| compound | space group | system | theory | remark | result | experimental value |
|---|---|---|---|---|---|---|
| Sc2NbO5 | C2/m | - | DFT (r2SCAN) | - | net moment 0.0 μB/atom | - |
| crystalline Hf3TiC4/a-ZrO2, interfacial oxygen 7 nm⁻² | - | - | DFT (r2SCAN) | a learned potential made the glass | work function of the parted electrode 5.488 eV | - |
| monoclinic La2Zr3Si4 | P21/c | - | DFT (r2SCAN) | metallic, and in good metals electrons carry most of the heat | bulk over shear modulus 1.60; longitudinal sound speed 5.75 km/s; transverse sound speed 3.36 km/s; mean sound speed 3.73 km/s; Debye temperature 397 K; minimum lattice thermal conductivity 0.89 W/(m K) | - |
| orthorhombic MgHfZrIn | Pmmm | 2/2 superlattice | HISS | - | volume 22 Å³/atom | - |
| MgAu/c-BN (110) interface | - | - | r2SCAN with HSE06 band edges | this method failed its lab check | electron barrier 1.83 eV; hole barrier 3.95 eV | - |
| samarium aluminate perovskite | - | - | PBE+D3 | - | elastic constant C33 378 GPa; elastic constant C44 140 GPa; elastic constant C66 143 GPa | - |
| monoclinic SrCrVO5 | C2/c | - | r2SCAN + spin-orbit coupling | - | orbital moments (spins along b, Cr) -0.029 μB | - |
| rhombohedral Bi2GeSe4 | R-3m | bismuth vacancy (V_Bi), in the growth limit that most favours this defect | r2SCAN+rVV10 with HSE06 band edges | further charges may be stable | formation energy with Fermi level in mid gap 0.49 eV | - |
| tetragonal NbMoN | P4/nmm | - | hybrid DFT (HSE06) | - | density of states within about 0.2 eV of the Fermi level 0.234 states/eV per atom; shear modulus (Hill average) 188.2 GPa; Young's modulus (Hill average) 472.8 GPa; elastic constant C11 609.5 GPa; elastic constant C12 215.0 GPa; elastic constant C13 171.4 GPa | - |
| AuBe | P213 | (111) surface, ending in half a plane of Au over Be | DFT (r2SCAN) | - | work function 4.7 eV | - |
| tetragonal platinum(II) oxide | - | - | r2SCAN + spin-orbit coupling | The undoped crystal's own electrons and holes change the coefficient by 10 μV/K or more up to 10²⁰ per cm³ at 300 K, up to 10²¹ at 600 K and up to 10²¹ at 900 K, and the second set's often at heavier doping and lower temperature too. Those values hang on the overlap, and on giving electrons and holes the same relaxation time. r2SCAN can close a real gap | undoped Seebeck coefficient with scattering by density of states (300 K) 2 μV/K; undoped Seebeck coefficient with scattering by density of states (600 K) 16 μV/K; undoped Seebeck coefficient with scattering by density of states (900 K) 17 μV/K | - |
| Cd2Al | Cmmm | - | vdW-DF-C09 | - | lowest optical phonon at the zone centre (negative if imaginary) 65.97 cm⁻¹ | - |
| tetragonal Rb3TlCl4 | I4/mmm | biaxial ε_∥ = +3%, (100) plane | DFT (r2SCAN) | without LO-TO splitting | top optical phonon 139 cm-1 | - |
| monoclinic hafnium oxide | - | tungsten–barium complex (W_Hf–Ba_Hf) | hybrid DFT (HSE06) | - | binding energy (positive if they attract) (Ba_Hf(-1) + W_Hf(+2) → Ba_Hf–W_Hf(+1)) 0.94 eV; binding energy (positive if they attract) (Ba_Hf(-2) + W_Hf(+2) → Ba_Hf–W_Hf(0)) 1.43 eV; binding energy (positive if they attract) (Ba_Hf(-2) + W_Hf(+1) → Ba_Hf–W_Hf(-1)) 0.80 eV; binding energy (positive if they attract) (Ba_Hf(-2) + W_Hf(0) → Ba_Hf–W_Hf(-2)) 0.22 eV | - |
| L21 Ni2NbAl(110) | - | Ni2NbAl-terminated, with Ni2NbAl beneath | DFT (r2SCAN) | - | outer atoms move out from slab middle (Ni) -0.17 Å; outer atoms move out from slab middle (Nb) 0.06 Å; outer atoms move out from slab middle (Al) -0.01 Å | - |
| hexagonal DyRh3Si2 | P6/mmm | - | r2SCAN + spin-orbit coupling | The undoped crystal's own electrons and holes change the coefficient by 10 μV/K or more up to 10²¹ per cm³ at 300 K, up to 10²¹ at 600 K and up to 10²¹ at 900 K, and the second set's often at heavier doping and lower temperature too. Those values, of which some even have their sign reversed, hang on the overlap, and on giving electrons and holes the same relaxation time | undoped conductivity over relaxation time (300 K) 530 ×10¹⁸ per Ω m s; undoped conductivity over relaxation time (600 K) 540 ×10¹⁸ per Ω m s; undoped conductivity over relaxation time (900 K) 550 ×10¹⁸ per Ω m s | - |
| orthorhombic Rb2Mn3Se4 | Ibam | calculated at 300 K | r2SCAN+rVV10 | - | cubic forces at classical thermal displacements percent of harmonic 24; four phonon percent of heat carrying phonons scattering 17; tunnelling percent of conductivity 10 | - |
| tetragonal tungsten disilicide | I4/mmm | - | r2SCAN + spin-orbit coupling | The undoped crystal's own electrons and holes change the coefficient by 10 μV/K or more up to 10²⁰ per cm³ at 300 K, up to 10²¹ at 600 K and up to 10²¹ at 900 K, and the second set's often at heavier doping and lower temperature too. Those values, of which some even have their sign reversed, hang on the overlap, and on giving electrons and holes the same relaxation time. HSE06 gives these bands no gap | undoped conductivity over relaxation time (a, 300 K) 130 ×10¹⁸ per Ω m s; undoped conductivity over relaxation time (a, 600 K) 130 ×10¹⁸ per Ω m s; undoped conductivity over relaxation time (a, 900 K) 130 ×10¹⁸ per Ω m s; undoped conductivity over relaxation time (c, 300 K) 160 ×10¹⁸ per Ω m s; undoped conductivity over relaxation time (c, 600 K) 160 ×10¹⁸ per Ω m s; undoped conductivity over relaxation time (c, 900 K) 170 ×10¹⁸ per Ω m s | - |
| monoclinic cadmium metagermanate | C2/c | - | r2SCAN shifted to the HSE06 gap | - | onset of direct absorption at 1 per μm 3.75 eV; theoretical onset above band gap 0.48 eV; onset of direct absorption at 10 per μm 4.79 eV; direct absorption at 589 nm 0.00 per μm; efficiency of an ideal solar cell 0.5 μm thick by direct absorption 0.4 % | - |
| F-43m ZnTe (111)B/R-3c Ga2O3 (0001) stack | - | - | r2SCAN+rVV10 | - | work of separation 1.09 J/m²; shortest distance across 1.98 Å; interface dipole 0.04 eV | - |
| orthorhombic La2Co2Ag | Cmmm | - | r2SCAN + spin-orbit coupling | - | orbital moments (spins along c, Co) 0.060 μB; orbital moments (spins along a, Co) 0.060 μB | - |
| rhombohedral BaCa2Mg9(01-12) | R-3m | terminated by 3 Mg, with Ca beneath | DFT (r2SCAN) | - | work function 3.4 eV | - |
| rhombohedral bismuth telluride | R-3c | - | r2SCAN+rVV10 | - | bulk over shear modulus 4.27; longitudinal sound speed 2.79 km/s; transverse sound speed 1.18 km/s; mean sound speed 1.33 km/s; Debye temperature 118 K; minimum lattice thermal conductivity 0.25 W/(m K) | Bi2Te3 (R-3m): longitudinal speed of sound 2.8 km/s (polycrystal, 300 K, resonant ultrasound), transverse speed of sound 1.55 km/s (polycrystal, 300 K, resonant ultrasound), mean speed of sound 1.75 km/s (powder, 20 K, Debye average from the Debye level in nuclear inelastic scattering), Debye temperature 165 K (from elastic constants, ultrasound) |
| LaTaON2 | I212121 | (130) surface | r2SCAN+rVV10 | - | surface energy 1.7 J/m2 | - |
| trigonal TiPd3Zn2 | P-3m1 | - | DFT (r2SCAN) | the magnetic order is undecided | largest atomic moment 0.18 μB; magnetisation 0.00 T; size of the spin polarisation at Fermi level 0.00 %; lead of parallel spins over the best other order 0.0 meV per magnetic atom | - |
| cubic YMgAuGa | F-43m | - | DFT (r2SCAN) | - | states at the Fermi level 0.29 per eV per atom | - |
| orthorhombic Ti3Sb | Pmmn | - | DFT (r2SCAN) | - | states at Fermi level with spin-orbit coupling 0.77 per eV per atom | - |
| trigonal zinc perrhenate | P-3m1 | - | r2SCAN+rVV10 | - | theoretical band gap 4.5 eV | - |
| P63/mmc Co (0001) on F-43m GaSb (110) | - | - | r2SCAN+rVV10 with HSE06 band edges | this method failed a lab check: a barrier's change between two metals on one substrate | electron barrier 0.40 eV; hole barrier 0.22 eV | - |
| ZnSe | P63/mmc | - | r2SCAN-L | - | density of states within about 0.2 eV of the Fermi level 0.115 states/eV per atom; energy relative to the rocksalt structure 14.92 meV/atom | - |
| rhombohedral RbK2SbCl6 | R3 | - | r2SCAN+rVV10 | - | energy above hull 46 meV/atom; cohesive energy 3.14 eV/atom; density 2.48 g/cm³; formation energy with spin-orbit coupling -1.802 eV/atom | - |
| M-yttrium tantalate | C2/c | cobalt in an interstitial position (Co_i) | r2SCAN, against HSE06's band edges | - | defect's donor level, below the conduction-band bottom 0.95 eV; defect's acceptor level, above the valence-band top 5.04 eV; defect's deepest level, from the nearer band edge 2.68 eV | - |